rhombohedral ordered Hg₀.₄Zn₀.₆S₀.₆Te₀.₄ in No. 160 was studied in Stillinger-Weber (force field), where its V/N equals 24.9 Å^3/atom.

Measurements on NbFeB (P-62m) find a volume of 11.22 Å³/atom (diffraction). orthorhombic NbFeB in No. 51 was studied in r²SCAN, where its V/N equals 11.2 Å^3/atom.

tetragonal BeCN₂ in No. 119 (ε_[001] = -2%, uniaxial) was studied in PBEsol, where its V/N equals 9.4 Å^3/atom.

Within r²SCAN, orthorhombic Ca₄GaSb in No. 62 is found to have a V/N of 30.6 Å^3/atom.

Within r²SCAN, monoclinic Ti₃CrC in No. 5 is found to have a V/N of 14.1 Å^3/atom.

Within r2SCAN+rVV10, monoclinic ScZrTe₃ in No. 12 is found to have a V/N of 28.7 Å^3/atom.

Within PET-OMat-S (machine-learned potential), orthorhombic V₆Ni₃Pt in No. 38 is found to have a V/N of 12.7 Å^3/atom.

Within r2SCAN+rVV10, InRhCl6 in C2 is found to have a V/N of 24.1 Å^3/atom.

tetragonal Cu₅InSb in No. 123 was studied in BEEF-vdW, where its V/N equals 16.5 Å^3/atom.

Within OFR2, tetragonal Zr₃W₂ in No. 139 (ε_[001] = +0.8%, uniaxial) is found to have a V/N of 19.4 Å^3/atom.

trigonal Pt₇Ni₂ in No. 162 was studied in PET-OMat-S (machine-learned potential), where its V/N equals 14.7 Å^3/atom.

orthorhombic Cs₂PdSe₂ in No. 71 was studied in PET-OMat-S (machine-learned potential), where its V/N equals 33.5 Å^3/atom.

triclinic C₁₄H₁₄O₄ in No. 2 was studied in r2SCAN+rVV10, where its V/N equals 8.6 Å^3/atom.

Within r²SCAN, Sr2Ge2Si in P42/mcm is found to have a V/N of 27.9 Å^3/atom.

Within PET-MAD-S 1.6 (machine-learned potential), tetragonal BeZn₄Te₅ in No. 82 is found to have a V/N of 27.3 Å^3/atom.

Al7N2P4As in R3m was studied in GFN1-xTB (tight binding), where its V/N equals 19.0 Å^3/atom.

tetragonal Co₂NbSi in No. 139 was studied in r²SCAN, where its V/N equals 12.7 Å^3/atom.

Within r²SCAN, rhombohedral Sc₂SbSe in No. 166 is found to have a V/N of 22.8 Å^3/atom.

hexagonal CsNdS₂ in No. 194 (ε_biax = -1.5% in the (0001) plane) was studied in PBEsol+U, where its V/N equals 29.3 Å^3/atom.

monoclinic Ca₂LaRuO₆ in No. 4 was studied in r²SCAN, where its V/N equals 13.2 Å^3/atom.

Within r²SCAN, rhombohedral HgGa₄As₄Se in No. 160 (ε_[11̄00] = +2.4%, uniaxial) is found to have a V/N of 24.2 Å^3/atom.

orthorhombic ordered Mg₀.₅Zn₀.₅Te in No. 31 was studied in SevenNet-l3i5 (machine-learned potential), where its V/N equals 32.1 Å^3/atom.

Within r²SCAN, orthorhombic SrZnGe₂ in No. 63 is found to have a V/N of 22.1 Å^3/atom.

triclinic B₂₂C₇ in No. 1 was studied in r²SCAN, where its V/N equals 7.0 Å^3/atom.